Calculated properties

compound; space group; case; measured; functional; remark; calculated band gap [eV]
Tl2PrNdS4; P2/m; -; -; DFT-HSE06; 4f levels left out; 2.13
CsRb4H5; Immm; -; -; DFT-HSE06; -; 3.61
CaSiN2; Pbca; -; optical gap = 4.5 eV (at an unstated temperature, by diffuse reflectance); DFT-r2SCAN; -; 4.01
In5AlP5Sb; P3m1; +1% uniaxial strain along [1-100]; -; DFT-HSE06; -; 0.28
Pd6PtGe; Cmmm; -; -; DFT-r2SCAN; -; 0.00
In5Te6; C2/m; -4.5% biaxial strain in the (010) plane; -; v2-sregTM; -; 0.00
Ti3Sc2N6; C2/m; -; -; DFT-r2SCAN; -; 0.21
La4SeO; Cm; -; -; HSE03; -; 0.00
ULi4O5; I4/m; -; -; DFT-HSE06; -; 4.04
NaSbS2; C2/m; -; NaSbS2 (monoclinic, C2/c): band gap = 1.73 eV (powder, 300 K, UV-Vis diffuse reflectance); DFT-r2SCAN; -; 0.61
V4ZnAlC2; P-6m2; -; -; DFT-HSE06; -; 0.00
SnBa2Ge; Amm2; -; -; DFT-HSE06; -; 0.00
fergusonite LuNbO4; C2/c; -1% biaxial strain in the (001) plane; -; PBEsol0+SOC; -; 5.91
Mn4Co4SiGe3; Pm; -; -; DFT-r2SCAN; -; 0.00
AgGa0.1In0.9O2; R-3m; configurationally random alloy; -; DFT-HSE06; -; 1.63
CuCeRb2Cl8; P-1; -; -; r²SCAN+U+rVV10; -; 1.29
LuHI2; P6_3/mmc; ε_[11-20] = -0.8%, uniaxial; -; HSE06+D3; -; 3.76
fcc Pd; -; -; band gap = 0 eV (a metal, no gap); DFT-HSE06; -; 0.00
Bi2AsS; R-3m; -; -; r²SCAN+rVV10; -; 0.00
WCuO4; P2_1/c; -; WCuO4 (triclinic, wolframite-related, P-1): band gap = 2.3 eV (300 K, optical absorption); DFT-HSE06; -; 2.22
MnNiTeS; R3m; -; -; r²SCAN+rVV10; -; 0.00
ZrNi3Ge2Si2; Pm; +3.6% shear strain between [010] and [100]; -; DFT-HSE06; -; 0.00
Zn2Hg2SSe3; R3m; -; -; MS-PBEl; -; 0.00
In6Ir; P4/mmm; -2% isotropic strain within the (001) plane; -; DFT-HSE06; -; 0.00